{"formula": "B13N2 (rhombohedral, boron carbide type, R-3m, hexagonal axes, 45 atoms per cell, hexagonal setting, powder X-ray diffraction)", "source": "measured", "cell volume V": "315.6 Å³, or 7.01 Å³ per atom"}
{"formula": "CsAgB10H10 (Pbcm, 88 atoms per cell, diffraction)", "source": "measured", "cell volume V": "976.2 Å³, or 11.09 Å³ per atom"}
{"formula": "SrZnPF (P4/nmm, 8 atoms per cell, diffraction)", "source": "measured", "cell volume V": "146.5 Å³, or 18.31 Å³ per atom"}
{"formula": "RbMgCl3 (P63/mmc, 30 atoms per cell, diffraction)", "source": "measured", "cell volume V": "766.3 Å³, or 25.54 Å³ per atom"}
{"formula": "V3Si (Cr3Si type, Pm-3n, Z = 2)", "source": "measured", "cell volume V": "105.5 Å³, or 13.19 Å³ per atom"}
{"formula": "YbBi2IO4 (tetragonal P4/mmm, P4/mmm, Z = 1, 30 K, time-of-flight neutron powder diffraction)", "source": "measured", "cell volume V": "142 Å³, or 17.76 Å³ per atom"}
{"formula": "In2Bi (hexagonal, P63/mmc, 6 atoms per cell, single crystal, 150 K, single-crystal X-ray diffraction)", "source": "measured", "cell volume V": "169.5 Å³, or 28.24 Å³ per atom"}
{"formula": "KAlF4 (P4/mbm, 12 atoms per cell, diffraction)", "source": "measured", "cell volume V": "156.8 Å³, or 13.06 Å³ per atom"}
{"formula": "K6Sn3As5 (Pmmn, Z = 4, diffraction)", "source": "measured", "cell volume V": "1736 Å³, or 31.00 Å³ per atom"}
{"formula": "Ba5(PO4)3Cl (apatite, P63/m, 42 atoms per cell)", "source": "measured", "cell volume V": "697.4 Å³, or 16.60 Å³ per atom"}
{"formula": "C8H6AgF6N4OPS (Cm, Z = 2, 273 K, diffraction)", "source": "measured", "cell volume V": "631.6 Å³, or 11.28 Å³ per atom"}
{"formula": "Eu3Sb4S9 (Pnma, Z = 4, diffraction)", "source": "measured", "cell volume V": "1585 Å³, or 24.77 Å³ per atom"}